{"compound": "CdMgS2", "space_group": "P-4m2", "method": "DFT-r2SCAN", "heat capacity at constant volume (50 K) [J/(mol K)]": 25.6, "heat capacity at constant volume (100 K) [J/(mol K)]": 51.6, "heat capacity at constant volume (200 K) [J/(mol K)]": 80.4, "heat capacity at constant volume (298 K) [J/(mol K)]": 90.0, "heat capacity at constant volume (600 K) [J/(mol K)]": 97.2, "heat capacity at constant volume (1000 K) [J/(mol K)]": 98.8}
{"compound": "B4La5N9", "space_group": "Pbcm", "method": "DFT-r2SCAN", "heat capacity at constant volume (50 K) [J/(mol K)]": 61, "heat capacity at constant volume (100 K) [J/(mol K)]": 146, "heat capacity at constant volume (200 K) [J/(mol K)]": 239, "heat capacity at constant volume (298 K) [J/(mol K)]": 299, "heat capacity at constant volume (600 K) [J/(mol K)]": 387, "heat capacity at constant volume (1000 K) [J/(mol K)]": 423}
{"compound": "Cu2WO4", "space_group": "P-1", "method": "DFT-r2SCAN", "heat capacity at constant volume (50 K) [J/(mol K)]": 37.1, "heat capacity at constant volume (100 K) [J/(mol K)]": 72.1, "heat capacity at constant volume (200 K) [J/(mol K)]": 113.4, "heat capacity at constant volume (298 K) [J/(mol K)]": 135.8, "heat capacity at constant volume (600 K) [J/(mol K)]": 161.7, "heat capacity at constant volume (1000 K) [J/(mol K)]": 169.4}
{"compound": "Ba2PdZrO6", "space_group": "Fm-3m", "method": "DFT-r2SCAN", "heat capacity at constant volume (50 K) [J/(mol K)]": 36, "heat capacity at constant volume (100 K) [J/(mol K)]": 96, "heat capacity at constant volume (200 K) [J/(mol K)]": 169, "heat capacity at constant volume (298 K) [J/(mol K)]": 203, "heat capacity at constant volume (600 K) [J/(mol K)]": 235, "heat capacity at constant volume (1000 K) [J/(mol K)]": 244}
{"compound": "AgBaSe3Y", "space_group": "Cmcm", "method": "r2SCAN+rVV10", "heat capacity at constant volume (50 K) [J/(mol K)]": 67.8, "heat capacity at constant volume (100 K) [J/(mol K)]": 116.4, "heat capacity at constant volume (200 K) [J/(mol K)]": 139.8, "heat capacity at constant volume (298 K) [J/(mol K)]": 145.2, "heat capacity at constant volume (600 K) [J/(mol K)]": 148.2, "heat capacity at constant volume (1000 K) [J/(mol K)]": 149.4}
{"compound": "Ni4Sb4Ti3", "space_group": "I-42m", "method": "DFT-r2SCAN", "heat capacity at constant volume (50 K) [J/(mol K)]": 54, "heat capacity at constant volume (100 K) [J/(mol K)]": 150, "heat capacity at constant volume (200 K) [J/(mol K)]": 230, "heat capacity at constant volume (298 K) [J/(mol K)]": 253, "heat capacity at constant volume (600 K) [J/(mol K)]": 268, "heat capacity at constant volume (1000 K) [J/(mol K)]": 273}
{"compound": "GeInTe3", "space_group": "R-3", "method": "r2SCAN+rVV10", "heat capacity at constant volume (50 K) [J/(mol K)]": 63.0, "heat capacity at constant volume (100 K) [J/(mol K)]": 97.5, "heat capacity at constant volume (200 K) [J/(mol K)]": 116.0, "heat capacity at constant volume (298 K) [J/(mol K)]": 120.5, "heat capacity at constant volume (600 K) [J/(mol K)]": 123.5, "heat capacity at constant volume (1000 K) [J/(mol K)]": 124.5}
{"compound": "MgAlO(PO4)", "space_group": "P21/c", "method": "DFT-r2SCAN", "heat capacity at constant volume (50 K) [J/(mol K)]": 12.0, "heat capacity at constant volume (100 K) [J/(mol K)]": 42.4, "heat capacity at constant volume (200 K) [J/(mol K)]": 92.8, "heat capacity at constant volume (298 K) [J/(mol K)]": 125.6, "heat capacity at constant volume (600 K) [J/(mol K)]": 171.2, "heat capacity at constant volume (1000 K) [J/(mol K)]": 188.0}
{"compound": "příbramite (CuSbSe2)", "space_group": "Pnma", "method": "r2SCAN+rVV10", "heat capacity at constant volume (50 K) [J/(mol K)]": 42.8, "heat capacity at constant volume (100 K) [J/(mol K)]": 74.0, "heat capacity at constant volume (200 K) [J/(mol K)]": 91.6, "heat capacity at constant volume (298 K) [J/(mol K)]": 96.0, "heat capacity at constant volume (600 K) [J/(mol K)]": 98.8, "heat capacity at constant volume (1000 K) [J/(mol K)]": 99.6}
{"compound": "Ce(CO3)F", "space_group": "P-62c", "method": "r2SCAN+U", "heat capacity at constant volume (50 K) [J/(mol K)]": 19.8, "heat capacity at constant volume (100 K) [J/(mol K)]": 51.6, "heat capacity at constant volume (200 K) [J/(mol K)]": 84.6, "heat capacity at constant volume (298 K) [J/(mol K)]": 101.4, "heat capacity at constant volume (600 K) [J/(mol K)]": 127.8, "heat capacity at constant volume (1000 K) [J/(mol K)]": 139.8}
{"compound": "AgCaS4Ta", "space_group": "Cmcm", "method": "r2SCAN+rVV10", "heat capacity at constant volume (50 K) [J/(mol K)]": 59.5, "heat capacity at constant volume (100 K) [J/(mol K)]": 104.3, "heat capacity at constant volume (200 K) [J/(mol K)]": 144.2, "heat capacity at constant volume (298 K) [J/(mol K)]": 158.9, "heat capacity at constant volume (600 K) [J/(mol K)]": 170.1, "heat capacity at constant volume (1000 K) [J/(mol K)]": 172.9}
{"compound": "full-Heusler Co2GaMn", "method": "DFT-r2SCAN", "heat capacity at constant volume (50 K) [J/(mol K)]": 13.2, "heat capacity at constant volume (100 K) [J/(mol K)]": 48.4, "heat capacity at constant volume (200 K) [J/(mol K)]": 81.2, "heat capacity at constant volume (298 K) [J/(mol K)]": 90.8, "heat capacity at constant volume (600 K) [J/(mol K)]": 97.6, "heat capacity at constant volume (1000 K) [J/(mol K)]": 98.8}
{"compound": "AlRhY4", "space_group": "F-43m", "method": "DFT-r2SCAN", "heat capacity at constant volume (50 K) [J/(mol K)]": 57.6, "heat capacity at constant volume (100 K) [J/(mol K)]": 111.0, "heat capacity at constant volume (200 K) [J/(mol K)]": 138.0, "heat capacity at constant volume (298 K) [J/(mol K)]": 144.0, "heat capacity at constant volume (600 K) [J/(mol K)]": 148.2, "heat capacity at constant volume (1000 K) [J/(mol K)]": 149.4}
{"compound": "SrV6O11", "space_group": "Cc", "method": "r2SCAN+U", "heat capacity at constant volume (50 K) [J/(mol K)]": 36, "heat capacity at constant volume (100 K) [J/(mol K)]": 119, "heat capacity at constant volume (200 K) [J/(mol K)]": 265, "heat capacity at constant volume (298 K) [J/(mol K)]": 342, "heat capacity at constant volume (600 K) [J/(mol K)]": 416, "heat capacity at constant volume (1000 K) [J/(mol K)]": 437}
{"compound": "Ba2F2Se", "space_group": "I4/mmm", "method": "r2SCAN+rVV10", "heat capacity at constant volume (50 K) [J/(mol K)]": 44.5, "heat capacity at constant volume (100 K) [J/(mol K)]": 83.0, "heat capacity at constant volume (200 K) [J/(mol K)]": 110.0, "heat capacity at constant volume (298 K) [J/(mol K)]": 117.5, "heat capacity at constant volume (600 K) [J/(mol K)]": 123.0, "heat capacity at constant volume (1000 K) [J/(mol K)]": 124.0}
{"compound": "Al4RaS7", "space_group": "Pmn21", "method": "DFT-r2SCAN", "heat capacity at constant volume (50 K) [J/(mol K)]": 66, "heat capacity at constant volume (100 K) [J/(mol K)]": 136, "heat capacity at constant volume (200 K) [J/(mol K)]": 218, "heat capacity at constant volume (298 K) [J/(mol K)]": 256, "heat capacity at constant volume (600 K) [J/(mol K)]": 287, "heat capacity at constant volume (1000 K) [J/(mol K)]": 295}
{"compound": "Nd(OH)2Cl", "space_group": "P21/m", "method": "DFT-r2SCAN", "heat capacity at constant volume (50 K) [J/(mol K)]": 19.2, "heat capacity at constant volume (100 K) [J/(mol K)]": 47.4, "heat capacity at constant volume (200 K) [J/(mol K)]": 83.4, "heat capacity at constant volume (298 K) [J/(mol K)]": 102.6, "heat capacity at constant volume (600 K) [J/(mol K)]": 123.6, "heat capacity at constant volume (1000 K) [J/(mol K)]": 131.4}
{"compound": "SiO2", "space_group": "R-3", "method": "DFT-r2SCAN", "heat capacity at constant volume (50 K) [J/(mol K)]": 6.9, "heat capacity at constant volume (100 K) [J/(mol K)]": 16.5, "heat capacity at constant volume (200 K) [J/(mol K)]": 32.7, "heat capacity at constant volume (298 K) [J/(mol K)]": 44.1, "heat capacity at constant volume (600 K) [J/(mol K)]": 62.1, "heat capacity at constant volume (1000 K) [J/(mol K)]": 69.6, "lab value": "SiO2 (amorphous, fused silica): heat capacity 43.8 J/(mol K) (293 K)"}
{"compound": "Ca3F7", "space_group": "C2/m", "method": "DFT-r2SCAN", "heat capacity at constant volume (50 K) [J/(mol K)]": 34, "heat capacity at constant volume (100 K) [J/(mol K)]": 109, "heat capacity at constant volume (200 K) [J/(mol K)]": 192, "heat capacity at constant volume (298 K) [J/(mol K)]": 220, "heat capacity at constant volume (600 K) [J/(mol K)]": 242, "heat capacity at constant volume (1000 K) [J/(mol K)]": 247}
{"compound": "Ba2O6WY", "space_group": "C2/m", "method": "r2SCAN+U", "heat capacity at constant volume (50 K) [J/(mol K)]": 53, "heat capacity at constant volume (100 K) [J/(mol K)]": 115, "heat capacity at constant volume (200 K) [J/(mol K)]": 179, "heat capacity at constant volume (298 K) [J/(mol K)]": 208, "heat capacity at constant volume (600 K) [J/(mol K)]": 237, "heat capacity at constant volume (1000 K) [J/(mol K)]": 245}
{"compound": "Ba3In2O6", "space_group": "I4/mmm", "method": "DFT-r2SCAN", "heat capacity at constant volume (50 K) [J/(mol K)]": 72, "heat capacity at constant volume (100 K) [J/(mol K)]": 144, "heat capacity at constant volume (200 K) [J/(mol K)]": 212, "heat capacity at constant volume (298 K) [J/(mol K)]": 240, "heat capacity at constant volume (600 K) [J/(mol K)]": 264, "heat capacity at constant volume (1000 K) [J/(mol K)]": 271}
{"compound": "Na2ZnGeO4", "space_group": "Pc", "method": "DFT-r2SCAN", "heat capacity at constant volume (50 K) [J/(mol K)]": 28.0, "heat capacity at constant volume (100 K) [J/(mol K)]": 72.8, "heat capacity at constant volume (200 K) [J/(mol K)]": 128.8, "heat capacity at constant volume (298 K) [J/(mol K)]": 156.8, "heat capacity at constant volume (600 K) [J/(mol K)]": 185.6, "heat capacity at constant volume (1000 K) [J/(mol K)]": 194.4}
{"compound": "AlFeO4Sr", "space_group": "I-4", "method": "r2SCAN+U", "heat capacity at constant volume (50 K) [J/(mol K)]": 28.0, "heat capacity at constant volume (100 K) [J/(mol K)]": 60.9, "heat capacity at constant volume (200 K) [J/(mol K)]": 104.3, "heat capacity at constant volume (298 K) [J/(mol K)]": 130.2, "heat capacity at constant volume (600 K) [J/(mol K)]": 159.6, "heat capacity at constant volume (1000 K) [J/(mol K)]": 168.7}
{"compound": "Ge2O6Ti", "space_group": "C2/c", "method": "DFT-r2SCAN", "heat capacity at constant volume (50 K) [J/(mol K)]": 23.4, "heat capacity at constant volume (100 K) [J/(mol K)]": 63.0, "heat capacity at constant volume (200 K) [J/(mol K)]": 123.3, "heat capacity at constant volume (298 K) [J/(mol K)]": 158.4, "heat capacity at constant volume (600 K) [J/(mol K)]": 201.6, "heat capacity at constant volume (1000 K) [J/(mol K)]": 215.1}
{"compound": "MgTe2Zn", "space_group": "I-42d", "method": "r2SCAN+rVV10", "heat capacity at constant volume (50 K) [J/(mol K)]": 39.6, "heat capacity at constant volume (100 K) [J/(mol K)]": 69.2, "heat capacity at constant volume (200 K) [J/(mol K)]": 89.6, "heat capacity at constant volume (298 K) [J/(mol K)]": 94.8, "heat capacity at constant volume (600 K) [J/(mol K)]": 98.4, "heat capacity at constant volume (1000 K) [J/(mol K)]": 99.2}
{"compound": "MgFe3Cr8O16", "space_group": "P-4m2", "method": "r2SCAN+U", "heat capacity at constant volume (50 K) [J/(mol K)]": 39, "heat capacity at constant volume (100 K) [J/(mol K)]": 148, "heat capacity at constant volume (200 K) [J/(mol K)]": 372, "heat capacity at constant volume (298 K) [J/(mol K)]": 507, "heat capacity at constant volume (600 K) [J/(mol K)]": 641, "heat capacity at constant volume (1000 K) [J/(mol K)]": 678}
{"compound": "scheelite-type CrO4Y", "method": "r2SCAN+U", "heat capacity at constant volume (50 K) [J/(mol K)]": 13.8, "heat capacity at constant volume (100 K) [J/(mol K)]": 45.6, "heat capacity at constant volume (200 K) [J/(mol K)]": 88.8, "heat capacity at constant volume (298 K) [J/(mol K)]": 111.0, "heat capacity at constant volume (600 K) [J/(mol K)]": 136.8, "heat capacity at constant volume (1000 K) [J/(mol K)]": 144.6}
{"compound": "BiF6Na", "space_group": "R-3", "method": "DFT-r2SCAN", "heat capacity at constant volume (50 K) [J/(mol K)]": 52.0, "heat capacity at constant volume (100 K) [J/(mol K)]": 100.0, "heat capacity at constant volume (200 K) [J/(mol K)]": 148.0, "heat capacity at constant volume (298 K) [J/(mol K)]": 170.4, "heat capacity at constant volume (600 K) [J/(mol K)]": 191.2, "heat capacity at constant volume (1000 K) [J/(mol K)]": 196.0}
{"compound": "2H-I2Pb", "method": "r2SCAN+rVV10", "heat capacity at constant volume (50 K) [J/(mol K)]": 55.2, "heat capacity at constant volume (100 K) [J/(mol K)]": 68.7, "heat capacity at constant volume (200 K) [J/(mol K)]": 73.2, "heat capacity at constant volume (298 K) [J/(mol K)]": 74.1, "heat capacity at constant volume (600 K) [J/(mol K)]": 74.7, "heat capacity at constant volume (1000 K) [J/(mol K)]": 74.7, "lab value": "heat capacity 77.4 J/(mol K) (298.15 K, evaluated compilation)"}
{"compound": "OSSrZn", "space_group": "P63mc", "method": "DFT-r2SCAN", "heat capacity at constant volume (50 K) [J/(mol K)]": 23.6, "heat capacity at constant volume (100 K) [J/(mol K)]": 51.2, "heat capacity at constant volume (200 K) [J/(mol K)]": 78.0, "heat capacity at constant volume (298 K) [J/(mol K)]": 88.0, "heat capacity at constant volume (600 K) [J/(mol K)]": 96.4, "heat capacity at constant volume (1000 K) [J/(mol K)]": 98.4}
{"compound": "K2MoO9P2", "space_group": "C2/c", "method": "DFT-r2SCAN", "heat capacity at constant volume (50 K) [J/(mol K)]": 56, "heat capacity at constant volume (100 K) [J/(mol K)]": 120, "heat capacity at constant volume (200 K) [J/(mol K)]": 196, "heat capacity at constant volume (298 K) [J/(mol K)]": 241, "heat capacity at constant volume (600 K) [J/(mol K)]": 307, "heat capacity at constant volume (1000 K) [J/(mol K)]": 332}
{"compound": "LaScSe3", "space_group": "Pnma", "method": "r2SCAN+rVV10", "heat capacity at constant volume (50 K) [J/(mol K)]": 44.5, "heat capacity at constant volume (100 K) [J/(mol K)]": 88.0, "heat capacity at constant volume (200 K) [J/(mol K)]": 113.0, "heat capacity at constant volume (298 K) [J/(mol K)]": 119.0, "heat capacity at constant volume (600 K) [J/(mol K)]": 123.5, "heat capacity at constant volume (1000 K) [J/(mol K)]": 124.0}